First-principles data

Within DFT-r2SCAN, Ce4Mo4Al7C3 (cerium molybdenum aluminum carbide) [No. 2] is found to have a cell volume per atom of 17.3 Å³/atom.
As measured, unstrained MoIr3 (P63/mmc) has a volume of 14.29 Å³/atom (diffraction). MoIr3 [P63/mmc] (+1.5% uniaxial strain along [1-100]) was studied in r²SCAN-L, where its cell volume per atom equals 14.8 Å³/atom.
Within r²SCAN+rVV10, NaInGeS4 [Cmcm] is found to have a cell volume per atom of 23.8 Å³/atom.
Within r²SCAN+rVV10, AgCu2Se2 (silver copper selenide) [No. 164] is found to have a cell volume per atom of 19.5 Å³/atom.
Pt6Cu5Ge [Cmmm] was studied in DFT-r2SCAN, where its cell volume per atom equals 13.6 Å³/atom.
Within HSE06+D3(BJ), LaH2I [R-3m] is found to have a cell volume per atom of 19.5 Å³/atom.
Within r²SCAN+rVV10, BiClF2 [No. 11] is found to have a cell volume per atom of 17.0 Å³/atom.
Cd3SnSe4 [Pm-3m] was studied in DFT-r2SCAN, where its cell volume per atom equals 23.9 Å³/atom.
Within r²SCAN+rVV10, Zr3CuO (zirconium copper oxide) [No. 63] is found to have a cell volume per atom of 16.3 Å³/atom.
Within PET-OMat-S (machine-learned potential), In2AgSb (indium silver antimonide) [No. 38] is found to have a cell volume per atom of 30.3 Å³/atom.
La2GaAlO6 [C2/m] was studied in DFT-r2SCAN, where its cell volume per atom equals 11.3 Å³/atom.
Rb3Fe2H9 (rubidium iron hydride) [No. 194] was studied in DFT-r2SCAN, where its cell volume per atom equals 15.3 Å³/atom.